Simulation summary

- triclinic MgGaAlSe3Te in P1, no. 1: GGA-PBEsol total (electronic + ionic) dielectric constant 10
- Ba5Ti2N6 in P-1: r²SCAN total (electronic + ionic) dielectric constant 22
- tetragonal LaGe2TaO8 in I-4m2, no. 119: GGA-PBEsol total (electronic + ionic) dielectric constant 17
- Sn2GeSiO8 in P2/m: GGA-PBEsol total (electronic + ionic) dielectric constant 14
- tetragonal Ca2LaAgF8 in I4/mmm, no. 139: r²SCAN total (electronic + ionic) dielectric constant 8
- monoclinic ThTi2O6 in C2/c, no. 15: HSE total (electronic + ionic) dielectric constant 33
- orthorhombic K3VS4 in Pnma, no. 62: r²SCAN and r²SCAN+rVV10 total (electronic + ionic) dielectric constant 8
- GeSi2O6 in C2/c: r²SCAN total (electronic + ionic) dielectric constant 5
- tetragonal Ca2OPo in P4/nmm, no. 129: r²SCAN total (electronic + ionic) dielectric constant 14
- LiCrS2 in P-3m1: r²SCAN and PBEsol+U total (electronic + ionic) dielectric constant 14
- Bi2O2Se in I4/mmm: revPBE+D3 total (electronic + ionic) dielectric constant 115; vs observed: static permittivity 150 (along c)
- monoclinic SrCaHf3O8 in Cm, no. 8: r²SCAN total (electronic + ionic) dielectric constant 14